Simulation summary

Eu2W3O12 (C2/c) by r2SCAN meta-GGA -> atomic volume 14 A^3/atom; vs lab value: volume = 13.89 Å³/atom (diffraction)
NbNiSi₂Zr (#12), (100) facet, 8.7 Å thin film by DFT (PBEsol) -> E_surf 2.8 J m-2